r2SCAN meta-GGA run on RhAsS (Pca21, #29) (remark: signs depend on the cell's orientation) finished: Pockels coefficient (r33) = 0.32 pm/V, Pockels coefficient (r42) = 0.24 pm/V, Pockels coefficient (r23) = 0.22 pm/V, Pockels coefficient (r13) = -0.04 pm/V, Pockels coefficient (r51) = -0.03 pm/V
HSE06 hybrid DFT run on PbTiWO6 (P-31c, #163) finished: theoretical least direct gap = 3.27 eV, theoretical band gap with spin-orbit coupling = 2.66 eV, theoretical least direct gap with spin-orbit coupling = 2.99 eV
TM run on η-AuSn4 (Ccce, #68), initial space group Aea2 finished: volume = 24.5 Å³/atom; vs measured: AuSn4 (Aea2): volume = 24.84 Å³/atom (diffraction)
r2SCAN meta-GGA run on YPd3AuB (P6/mmm) finished: quadrupole coupling size (B) = 0.457 MHz, highest NQR line (B) = 0.228 MHz
r2SCAN meta-GGA run on SrIr2Ga9 (P6/mmm, #191) finished: shear modulus = 46.3 GPa, Young's modulus = 119 GPa, Poisson ratio = 0.28, density = 8.12 g/cm³, hydrostatic bulk modulus = 85.8 GPa, universal anisotropy index = 0.24
r2SCAN+U run on K11LiMn4O16 (I-42m, #121) finished: field gradient Vzz (Li) = 0.036 ×10²¹ V/m², field gradient's asymmetry (Li) = 0.01, quadrupole coupling size (Li) = 0.035 MHz, highest NQR line (Li) = 0.018 MHz, field gradient Vzz (Mn) = 0.41 ×10²¹ V/m², field gradient's asymmetry (Mn) = 0.84
r2SCAN+rVV10 run on Hf3Te2(001)/Cu3VSe4(100) interface finished: shortest distance across = 2.63 Å
r2SCAN meta-GGA run on Ni8In2Sb (C2/m, #12), 121Sb Mössbauer effect finished: isomer shift against InSb (Sb) = 3.37 mm/s, quadrupole coupling (Sb) = 2.17 mm/s, field gradient Vzz (Sb) = -4.95 ×10²¹ V/m², field gradient's asymmetry (Sb) = 0.42
r2SCAN meta-GGA run on Y3AlN (Pm-3m, #221), (111) biaxial strain, ε = +0.8% finished: phonon-limited resistivity at 300 K = 26.2 μΩ cm
r2SCAN with spin–orbit coupling run on ordered Mg0.2Hg0.8Se (I-4m2, #119), holes in the valence band (remark: The undoped crystal's own electrons and holes change the coefficient by 10 μV/K or more up to 10¹⁹ per cm³ at 300 K, up to 10²⁰ at 600 K and up to 10²⁰ at 900 K, and the second set's often at heavier doping and lower temperature too. Those values, of which some even have their sign reversed, hang on the gap, and on giving electrons and holes the same relaxation time. r2SCAN can close a real gap. HSE06 gives these bands a gap of 0.32 eV) finished: Seebeck coefficient at 300 K (doping 1e+18 per cm³) = -54 μV/K, Seebeck coefficient at 300 K (doping 1e+19 per cm³) = 157 μV/K, Seebeck coefficient at 300 K (doping 1e+20 per cm³) = 130 μV/K, Seebeck coefficient at 300 K (doping 1e+21 per cm³) = 43 μV/K
r2SCANh run on Mg2Zn2GeSi2As6S (P1, #1) finished: theoretical band gap = 2.25 eV
r2SCAN+rVV10 run on Ba3SrC6 (P21), (100) surface finished: surface energy = 0.79 J/m2